Simulation summary

rock-salt HRb (#225) | DFT-LDA (remark: doubtful) | mean linear thermal expansivity at 300 K 29.30 ppm/K | macroscopic Grüneisen parameter at 300 K 0.999 | isobaric heat capacity Cp at T = 300 K 38.90 J/(mol K) | standard entropy at 298.15 K 60.64 J/(mol K)
osbornite (NTi), under 2.5 GPa pressure | GGA-PBEsol | mean linear thermal expansivity at 300 K 6.364 ppm/K | macroscopic Grüneisen parameter at 300 K 1.808 | isobaric heat capacity Cp at T = 300 K 37.02 J/(mol K) | standard entropy at 298.15 K 29.30 J/(mol K) [experiment: NTi (Fm-3m) at ambient pressure: standard entropy 7.24 cal/(mol K) (S(298.15 K) - S(0 K)); NTi (cubic, Fm-3m) at ambient pressure: linear thermal expansion coefficient 9.3 10⁻⁶/K; NTi (rock-salt, Fm-3m) at ambient pressure: heat capacity 37.07 J/(mol K) (298 K)]
cubic Pb4S3Se (#221) | PET-OMAD-S (machine-learned potential) | mean linear thermal expansivity at 300 K 26.12 ppm/K | macroscopic Grüneisen parameter at 300 K 2.712 | isobaric heat capacity Cp at T = 300 K 207.20 J/(mol K) | standard entropy at 298.15 K 385.44 J/(mol K)
fcc Li | PET-OMAD-S (machine-learned potential) | mean linear thermal expansivity at 300 K 34.64 ppm/K | macroscopic Grüneisen parameter at 300 K 0.751 | isobaric heat capacity Cp at T = 300 K 23.13 J/(mol K) | standard entropy at 298.15 K 26.45 J/(mol K) [experiment: Li (Im-3m): linear thermal expansion coefficient 45 10⁻⁶/K (298 K), Grüneisen parameter 0.93 (thermal expansion), standard entropy 29.09 J/(mol K) (298 K); Li (phase not stated): heat capacity 24.8 J/(mol K) (298.15 K, 99.95% Li, previously cooled to 85 K, repeat run)]
zircon (O4SiZr) | GGA-PBEsol | mean linear thermal expansivity at 300 K 2.753 ppm/K | macroscopic Grüneisen parameter at 300 K 0.706 | isobaric heat capacity Cp at T = 300 K 100.98 J/(mol K) | standard entropy at 298.15 K 86.34 J/(mol K) [experiment: linear thermal expansion coefficient 4.6 10⁻⁶/K (zircon, mean value up to 1200 C), Grüneisen parameter 0.89 (zircon, from thermal expansion, bulk modulus and specific heat, from elastic constants), heat capacity 101 J/(mol K) (zircon, 273 K, refractory material), standard entropy 20.2 cal/(mol K) (zircon, 298 K)]
diamond (C) | PET-OMAD-S (machine-learned potential) | mean linear thermal expansivity at 300 K 1.219 ppm/K | macroscopic Grüneisen parameter at 300 K 0.803 | isobaric heat capacity Cp at T = 300 K 6.535 J/(mol K) | standard entropy at 298.15 K 2.474 J/(mol K) [experiment: linear thermal expansion coefficient 1 10⁻⁶/K (293 K, selected literature value), Grüneisen parameter 1.1 (diamond, derived from expansion, compressibility and heat capacity), heat capacity 6.03 J/(mol K) (diamond, 298 K), standard entropy 2.44 J/(mol K) (diamond, 298 K, third-law calorimetry)]
CsCl-type MgSc | GGA-PBEsol | mean linear thermal expansivity at 300 K 14.21 ppm/K | macroscopic Grüneisen parameter at 300 K 1.256 | isobaric heat capacity Cp at T = 300 K 49.00 J/(mol K) | standard entropy at 298.15 K 64.12 J/(mol K)
A15 GeMo3 | GGA-PBEsol | mean linear thermal expansivity at 300 K 6.310 ppm/K | macroscopic Grüneisen parameter at 300 K 1.867 | isobaric heat capacity Cp at T = 300 K 94.48 J/(mol K) | standard entropy at 298.15 K 113.76 J/(mol K)